ZrTiInN in P-6m2, Pb substituting for In (next to 6 In and 6 Ti), 1 of 8 replaced by LDA -> density of states within about 0.4 eV of the Fermi level 0.549 states/eV per atom
Sn in Cmce by SCAN -> density of states within about 0.4 eV of the Fermi level 0.467 states/eV per atom
MoSi2C3 in P3m1 by TPSS -> density of states within about 0.4 eV of the Fermi level 0.300 states/eV per atom
molybdenum (Mo) in Im-3m by LDA -> density of states within about 0.4 eV of the Fermi level 0.655 states/eV per atom, Drude plasma energy (mean over directions) 8.902 eV, resistivity times mean free path, ρλ (mean over directions) 5.794 10⁻¹⁶ Ω m²; vs measured: plasma energy = 7.46 eV (by Drude fit to optical constants); Mo (Im-3m): product of resistivity and mean free path = 7.7 10⁻¹⁶ Ω m² (film, 295 K, by Fuchs' model, Fuchs-Sondheimer fit of resistivity against thickness)
TiV3Al2C2 in P3m1, Ge substituting for Al (next to 6 Al and 6 V), 1 of 8 replaced by LDA -> density of states within about 0.4 eV of the Fermi level 0.528 states/eV per atom
MgNiTe4 in P2_1/c by PBEsol -> density of states within about 0.4 eV of the Fermi level 0.511 states/eV per atom
YSc2N3 in P-3m1, neutral interstitial N, 24 atoms per supercell by PBEsol -> density of states within about 0.4 eV of the Fermi level 0.139 states/eV per atom
Ta2W2Se5Te3 in P3m1 by LDA+SOC -> density of states within about 0.4 eV of the Fermi level 0.396 states/eV per atom
Ag2CuAuPd2Sn2 in Pm, 2 + 2 superlattice by AM05 -> density of states within about 0.4 eV of the Fermi level 0.354 states/eV per atom
vanadium(III) oxide chloride (VOCl), freestanding sheet by PBEsol -> density of states within about 0.4 eV of the Fermi level 0.737 states/eV per atom, spin polarisation near the Fermi level 97.68 %, largest spin moment on one atom 1.466 μB
W2Mo2Se3Te5 in Pm, +1.5% [010] uniaxial strain, lateral dimensions fixed by optB88-vdW -> density of states within about 0.4 eV of the Fermi level 0.335 states/eV per atom
fcc platinum by PBEsol -> density of states within about 0.4 eV of the Fermi level 1.494 states/eV per atom, shear modulus (Hill average) 66.07 GPa, Young's modulus (Hill average) 184.2 GPa, elastic constant C11 360.3 GPa, elastic constant C12 254.9 GPa, elastic constant C44 76.84 GPa; vs measured: shear modulus = 61 GPa (polycrystal, 291 K, pure, cast), Young's modulus = 170 GPa (fcc, 293 K), C11 = 346.7 GPa (fcc, 298 K), C12 = 250.7 GPa (cubic, single crystal), C44 = 76.5 GPa (fcc)
MgTiB4 in Pmmm by PBEsol -> density of states within about 0.4 eV of the Fermi level 0.266 states/eV per atom, shear modulus (Hill average) 191.9 GPa, Young's modulus (Hill average) 437.9 GPa, highest zone-centre vibration of the computed cell 879.3 cm⁻¹, energy of mixing from MgB2 and TiB2 in the P6/mmm structure 67.00 meV/atom, Poisson's ratio (Hill average) 0.141